First-principles data

FeS (P4/nmm); PBEsol+DMFT; electronic heat capacity coefficient 3.100 mJ/(mol K²); vs expt.: Sommerfeld coefficient = 5.1 mJ/(mol K²) (at a low temperature, from the heat capacity, on a single crystal)
BaNiIn3 (I4mm); r2SCAN; convex hull distance ΔE_hull 90 meV atom⁻¹; cohesive energy (E_coh) 3.17 eV per atom; DOS(EF) 0.60 per eV per atom; γ_band 7.05 mJ/(mol K²); volumetric mass density 6.95 g/cm³
Nb (Im-3m); PBEsol+DMFT; electronic heat capacity coefficient 3.998 mJ/(mol K²); vs expt.: Sommerfeld coefficient = 7.8 mJ/(mol K²) (bcc)
MnIr5 (Amm2); r2SCAN; convex hull distance ΔE_hull 76 meV atom⁻¹; cohesive energy (E_coh) 6.58 eV per atom; DOS(EF) 0.96 per eV per atom; γ_band 13.56 mJ/(mol K²); volumetric mass density 20.01 g/cm³; spin-orbit-corrected formation energy per atom -0.108 eV per atom
FePS (#31); r2SCAN; convex hull distance ΔE_hull 28 meV atom⁻¹; cohesive energy (E_coh) 4.14 eV per atom; DOS(EF) 0.15 per eV per atom; γ_band 1.05 mJ/(mol K²); volumetric mass density 4.89 g/cm³; vs expt.: FePS (arsenopyrite type, P21/c): density = 4.84 g/cm³ (298 K, X-ray density)
Y6Ge2TeS3 (#12); r2SCAN; convex hull distance ΔE_hull 52 meV atom⁻¹; cohesive energy (E_coh) 5.42 eV per atom; DOS(EF) 0.28 per eV per atom; γ_band 7.8 mJ/(mol K²); volumetric mass density 5.18 g/cm³; spin-orbit-corrected formation energy per atom -1.782 eV per atom
Sc-Ag-Zn compound Sc6Ag5Zn (#71); r2SCAN; convex hull distance ΔE_hull 3 meV atom⁻¹; cohesive energy (E_coh) 3.62 eV per atom; DOS(EF) 0.66 per eV per atom; γ_band 18.7 mJ/(mol K²); volumetric mass density 6.14 g/cm³
iron ruthenium phosphide FeRuP2 (#5); PBEsol+DMFT; electronic heat capacity coefficient 6.568 mJ/(mol K²)
calcium platinum oxide Ca6PtO8 (#225); r2SCAN; heat capacity at 50 K and constant volume 30 J/(mol K); heat capacity at 100 K and constant volume 112 J/(mol K); heat capacity at 200 K and constant volume 244 J/(mol K); heat capacity at 298 K and constant volume 304 J/(mol K); heat capacity at 600 K and constant volume 354 J/(mol K); heat capacity at 1000 K and constant volume 368 J/(mol K)
BaFeIrO6 (P312); r2SCAN+U; convex hull distance ΔE_hull 63 meV atom⁻¹; DOS(EF) 0.14 per eV per atom; γ_band 2.88 mJ/(mol K²); volumetric mass density 5.95 g/cm³; spin-orbit-corrected formation energy per atom -1.583 eV per atom
magnesium silver aluminum sulfide Mg2AgAlS4 (#121); PBEsol; lowest zone-center optical phonon frequency (negative if imaginary) 59.61 1/cm; average linear CTE at 300 K 3.982 ×10⁻⁶ K⁻¹; Grüneisen γ(300 K) 0.461; isobaric heat capacity at 300 K 175.52 J/(mol K); S_298.15 229.68 J/(mol K)
CH4LiN3 (#14); r2SCAN+rVV10; heat capacity at 50 K and constant volume 11.7 J/(mol K); heat capacity at 100 K and constant volume 32.4 J/(mol K); heat capacity at 200 K and constant volume 64.8 J/(mol K); heat capacity at 298 K and constant volume 91.8 J/(mol K); heat capacity at 600 K and constant volume 144.0 J/(mol K); heat capacity at 1000 K and constant volume 175.5 J/(mol K)
bismuth indium oxide BiInO3 (#161); r2SCAN; lowest zone-center optical phonon frequency (negative if imaginary) 80.53 1/cm; average linear CTE at 300 K 6.397 ×10⁻⁶ K⁻¹; Grüneisen γ(300 K) 0.728; isobaric heat capacity at 300 K 104.95 J/(mol K); S_298.15 126.50 J/(mol K)
BiSb3Se6 (#11); r2SCAN+rVV10, harmonic; r2SCAN+rVV10 maximum phonon frequency ω_max 218 1/cm; vibrational contribution to the entropy at 298 K using the r²SCAN functional 449 J/(mol K); r2SCAN most negative phonon frequency (0 if no imaginary modes) 0 1/cm
NiGe (P213); PET-OMAD-S (machine-learned potential); lowest zone-center optical phonon frequency (negative if imaginary) 86.96 1/cm; average linear CTE at 300 K 17.62 ×10⁻⁶ K⁻¹; Grüneisen γ(300 K) 2.436; isobaric heat capacity at 300 K 49.34 J/(mol K); S_298.15 70.66 J/(mol K)
strontium niobium oxide SrNbO3 (#74); PBEsol+DMFT; electronic heat capacity coefficient 4.255 mJ/(mol K²)
KOH·H2O (#14); r2SCAN; heat capacity at 50 K and constant volume 22.2 J/(mol K); heat capacity at 100 K and constant volume 46.2 J/(mol K); heat capacity at 200 K and constant volume 67.2 J/(mol K); heat capacity at 298 K and constant volume 79.8 J/(mol K); heat capacity at 600 K and constant volume 104.4 J/(mol K); heat capacity at 1000 K and constant volume 121.2 J/(mol K)
Ca-Ag-Ga compound Ca2Ag2Ga3 (#12); r2SCAN; convex hull distance ΔE_hull 92 meV atom⁻¹; cohesive energy (E_coh) 3.00 eV per atom; DOS(EF) 0.40 per eV per atom; γ_band 6.65 mJ/(mol K²); volumetric mass density 5.71 g/cm³
In-Y-Au-Ag compound InYAuAg (#216); PET-OMAD-S (machine-learned potential); lowest zone-center optical phonon frequency (negative if imaginary) 78.30 1/cm; average linear CTE at 300 K 17.31 ×10⁻⁶ K⁻¹; Grüneisen γ(300 K) 2.378; isobaric heat capacity at 300 K 101.20 J/(mol K); S_298.15 188.72 J/(mol K)
Zr-Pt compound Zr3Pt (#63); r2SCAN; convex hull distance ΔE_hull 21 meV atom⁻¹; cohesive energy (E_coh) 6.30 eV per atom; DOS(EF) 0.99 per eV per atom; γ_band 9.32 mJ/(mol K²); volumetric mass density 9.12 g/cm³; spin-orbit-corrected formation energy per atom -0.609 eV per atom
Co2RhSb3 (P63/mmc); PET-OMat, harmonic, at constant volume, on a structure that the potential relaxed and DFT didn't; harmonic phonon heat capacity at 298 K calculated with a machine-learned potential 142.8 J/(mol K)
hafnium cobalt nickel silicide Hf2Co3NiSi4 (#115); PBEsol+DMFT; electronic heat capacity coefficient 21.79 mJ/(mol K²)
Ni15Ti4O24 (P-3m1); harmonic phonons (r2SCAN+U, with PBEsol+U's Born charges); vibrational contribution to the entropy at T = 298 K from r2SCAN with a Hubbard U correction 740 J/(mol K); vibrational heat capacity Cv at 298 K from r2SCAN+U harmonic phonons 817 J/(mol K); r2SCAN+U frequency of the lowest cell-doubling zone-boundary phonon (imaginary modes listed as negative) 41 1/cm; upper limit over lower limit of the lowest-frequency gap in the r2SCAN+U phonon spectrum (set to 1 without a gap) 1.02; max. phonon frequency at q = 0 (r2SCAN+U, without NAC) 792 1/cm; wavenumber of the largest imaginary mode at the r²SCAN+U level (written as negative, 0 if absent) 0 1/cm
Si (#206), at 4 GPa; r2SCAN; lowest zone-center optical phonon frequency (negative if imaginary) 172.3 1/cm; isobaric heat capacity at 300 K 19.98 J/(mol K); S_298.15 19.70 J/(mol K); vs expt.: Si (Fd-3m) at ambient pressure: heat capacity = 20 J/(mol K) (at STP), standard entropy = 18.83 J/(mol K) (298.15 K)